First-principles data

DFT-PBEsol predicts that O3-NaO2Rh (+3% biaxial strain in the (0001) plane) has a calculated band gap of 0.94 eV. Measurements on unstrained NaO2Rh (R-3m) find a band gap of 1.8 eV (298 K, UV-vis diffuse reflectance).

r²SCAN+rVV10 predicts that As3Mo3Ra2 (P-6m2, hexagonal) has a calculated band gap of 0.00 eV.

DD-r²SCANH with spin-orbit coupling gives BaBr6ScTl (P21, monoclinic) a calculated band gap of 5.20 eV.

DFT-PBEsol predicts that Sc3Al (Pm-3m) has a calculated band gap of 0.00 eV.

hybrid DFT (HSE06) gives Cl6HgK2Ru (Fm-3m, cubic) a calculated band gap of 0.00 eV.

DD-RSH-CAM with spin-orbit coupling gives AgCl4Na3 (Pm-3m, cubic) a calculated band gap of 5.62 eV.

r²SCAN+rVV10 gives BaBe4F10 (I-4, tetragonal) a calculated band gap of 7.93 eV.

PBE0@PBE gives GaP (gallium monophosphide) (-1.5% biaxial strain in the (001) plane) a calculated band gap of 2.73 eV. When GaP (F-43m) is measured, the band gap is 2.25 eV (p-type).

hybrid DFT (HSE06) gives vacancy-ordered double perovskite cesium hexachloroplatinate(IV) a calculated band gap of 3.31 eV. In experiments on it, the optical gap is 2.16 eV (powder).

PBE0 gives Hg4SSe3 (P-43m, cubic) a calculated band gap of 0.00 eV.

GW (G0W0@PBE) gives Al3As2P (P3m1, trigonal) a calculated band gap of 1.98 eV.

GW (G0W0@PBE) gives AlGa2N3 (P3m1, trigonal) (+3% biaxial strain in the (0001) plane) a calculated band gap of 3.06 eV. Experimentally, AlGa2N3 (alloy, P63mc) has a band gap of 4.09 eV (film, photoluminescence peak).